CaBi2TeO8 (Cmmm, #65) by r2SCAN meta-GGA -> colour CIELAB (L*) 47, colour CIELAB (a*) 2, colour CIELAB (b*) -9, colour CIELAB (C*) 9
ordered VS0.5Se1.5 (Pmm2, #25) by r²SCAN+rVV10 -> formation energy -0.91 eV/atom
Y2CuZn3 (Pmm2) by r2SCAN meta-GGA -> unscreened plasma energy of free electrons 4.93 eV, least unscreened plasma energy over polarisations 4.49 eV, lowest plasmon 12.91 eV, plasmonic quality −ε1/ε2 at 633 nm 1.0, sunlight absorbed by an opaque piece 32 %, daylight through a 10 nm film 46 %
Ti-Ag compound Ti2Ag (I4/mmm, #139), (100)-oriented surface, film thickness 7.3 Å by DFT (PBEsol) -> work function 3.60 eV
HgAlIO6 (P-31c, #163) by r2SCAN meta-GGA -> mean Bader charge (Hg) 1.28 e, mean Bader charge (Al) 2.59 e, mean Bader charge (I) 3.63 e, mean Bader charge (O) -1.25 e
NiTa4S8 (P63/mmc) by r2SCAN meta-GGA -> sizes of spin moments (with spin-orbit coupling, Ni) 1.22 μB, net spin moment (with spin-orbit coupling) 1.66 μB per formula unit
LaAlGeO5 (C2/c, #15) by r2SCAN meta-GGA -> electron density of states mass 0.44 m_e, effective density of conduction states at 300 K 7.2e+18 per cm³, distance to the next conduction band 0.70 eV, hole mass 3.9 m_e, hole density of states mass 6.2 m_e, effective density of valence states at 300 K 3.9e+20 per cm³
B2 TiCo by optB88-vdW -> elastic constant C33 265 GPa, elastic constant C44 58.9 GPa, elastic constant C66 58.9 GPa; vs observed: C44 68 GPa (rectangular parallelepiped resonance)
FePt3O6 (Cmmm) by r²SCAN+U -> shear modulus 80 GPa, Young's modulus 215 GPa
TbPS (Pnma, #62), at a temperature of 600 K by r2SCAN meta-GGA -> lattice thermal conductivity (a) 3.4 W/(m K), lattice thermal conductivity (b) 4.2 W/(m K), lattice thermal conductivity (c) 1.7 W/(m K)
C2H10N2S5 (P21212, #18) by rVV10 -> formation energy -0.20 eV/atom
rubidium manganese fluoride (Rb2MnF5) (P4/mmm, #123) by r²SCAN+U -> mean spins with what they induce (Mn) 4 μB
wurtzite-derived Mg2PN3, V_{N} center, Wyckoff site 8b, x = 0.14, y = 0.2, z = 0.55, growth conditions minimizing the defect formation energy by r²SCAN with HSE06 band edges (remark: further charges may be stable) -> formation energy with Fermi level at valence band top (charge -3) 16.62 eV
Sc-Mg-Pd compound Sc3MgPd2 (P4/mmm, #123) by r2SCAN meta-GGA -> shear modulus 36.5 GPa, Young's modulus 95.0 GPa, Poisson ratio 0.30, density 5.27 g/cm³, hydrostatic bulk modulus 75.8 GPa, universal anisotropy index 0.50
LaIn4SnS8 (R3m) by r²SCAN+rVV10 -> unscreened plasma energy of free electrons 1.98 eV, least unscreened plasma energy over polarisations 1.54 eV, lowest plasmon 15.11 eV, interband onset 0.77 eV, sunlight absorbed by an opaque piece 77 %, daylight through a 10 nm film 67 %
Ca-Pd-Au compound CaPd2Au3 (P6/mmm, #191) by r2SCAN meta-GGA -> formation energy -0.50 eV/atom